NiFeSb (C1_b half-Heusler, F-43m, Z = 4, 298 K) by measurement -> unit-cell volume 187 Å³
SbV3 (A15, Pm-3n, 8 atoms per cell) by measurement -> unit-cell volume 120 Å³
CaCd2 (MgZn2 type, P63/mmc, 12 atoms per cell) by measurement -> unit-cell volume 300 Å³
BaV2Co3H2O10 (R-3m, hexagonal axes, Z = 3, 298 K, diffraction) by measurement -> unit-cell volume 638 Å³
CsSbF4 (Pbam, Z = 8, diffraction) by measurement -> unit-cell volume 962 Å³
SiH3I (P21/c, 20 atoms per cell, diffraction) by measurement -> unit-cell volume 392 Å³
HgS (α, cinnabar, P3121, Z = 3) by measurement -> unit-cell volume 142 Å³
Sr5B3ClO9 (C2221, Z = 4, diffraction) by measurement -> unit-cell volume 1050 Å³